With r²SCAN, we obtain for chalcopyrite CuGaSe2 (space group I-42d) (remark: without LO-TO splitting) a highest phonon wavenumber at q = 0 (without LO–TO splitting) of 245 cm-1. As measured, CuGaSe2 (I-42d) has a highest zone-centre phonon of 257 cm⁻¹ (polarised infrared reflectivity).
With r2SCAN + SOC, we obtain for ZrGeF6 (space group Fm-3m) a spin splitting of the valence band of 0.00 meV, an α (VB spin splitting) of 0.00 eV Å, a CB spin splitting of 0.00 meV and a conduction-band spin-splitting coefficient α of 0.00 eV Å.
Calculations on In5B2AsSb6 (space group R3m) with PET-OMat-S (machine-learned potential) yield a cell volume per atom of 30 Å³/atom.
With r²SCAN, we obtain for NbVPd2 (space group P4/mmm) a lowest Γ-point phonon frequency excluding acoustic modes (imaginary reported as negative) of 111.8 cm-1.
Calculations on the (010) surface of Cd4SeS3 (space group Pmn21) with r2SCAN+rVV10 yield a surface ionization energy of 6.1 eV.
With r²SCAN, we obtain for Y2NiAg3 (space group Pmm2) an electron occupation of the 4d subshell per yttrium atom of 2.1, an occupied Y 4d band center relative to the Fermi level of -2.14 eV, an electron occupation of the 3d subshell per nickel atom of 8.9, an occupied Ni 3d band center relative to the Fermi level of -1.39 eV, an electron occupation of the 4d subshell per silver atom of 9.8 and an occupied Ag 4d band center relative to the Fermi level of -5.18 eV.
With r2SCAN+U, we obtain for Co2Mn3O8 (space group Pmn21) (at 300 K) a median group velocity of heat-carrying phonons along the direction of lowest thermal conductivity of 3.0 km/s and a median relaxation time of heat-carrying phonons along the lowest-κ direction of 23 ps.
With r2SCAN+rVV10, we obtain for TiSnO (space group P3m1) (on the lattice of HfSnO) a lowest Γ-point phonon frequency excluding acoustic modes (imaginary reported as negative) of 55.30 cm-1.
With HSE06, we obtain for P on Si's site next to P on Si's site in zinc-blende SiGe (space group F-43m) (an ordered alloy) (remark: P_Si–P_Si(+2) can rearrange into a lower defect; P_Si–P_Si can rearrange into a lower defect; shallow levels aren't counted) a highest thermodynamically stable charge state of 2 e.
With r2SCAN+U, we obtain for Co3Fe(PO4)4 (space group Pm) a minimum P–O interatomic distance of 1.51 Å, a minimum Co–O interatomic distance of 1.84 Å and a minimum Fe–O interatomic distance of 1.91 Å.
With r2SCAN + SOC, we obtain for cobalt phosphoselenide (space group Pbca) (remark: The undoped crystal's own electrons and holes change the coefficient by 10 μV/K or more up to 10¹⁹ per cm³ at 900 K, and the second set's often at heavier doping and lower temperature too. Those values hang on the gap, and on giving electrons and holes the same relaxation time. r2SCAN usually makes a gap too narrow) an undoped electrical conductivity over relaxation time along the a axis at 600 K of 0.0016 ×10¹⁸ per Ω m s, an undoped electrical conductivity over relaxation time along the a axis at 900 K of 0.052 ×10¹⁸ per Ω m s, an intrinsic electrical conductivity in the b direction divided by the relaxation time at 600 K of 0.0037 ×10¹⁸ per Ω m s, an intrinsic electrical conductivity in the b direction divided by the relaxation time at 900 K of 0.10 ×10¹⁸ per Ω m s, an undoped electrical conductivity over relaxation time along the c axis at 600 K of 0.0016 ×10¹⁸ per Ω m s and an undoped electrical conductivity over relaxation time along the c axis at 900 K of 0.053 ×10¹⁸ per Ω m s.
Calculations on TiV2Cr (space group Immm) with r²SCAN yield a bulk elastic modulus of 105 GPa.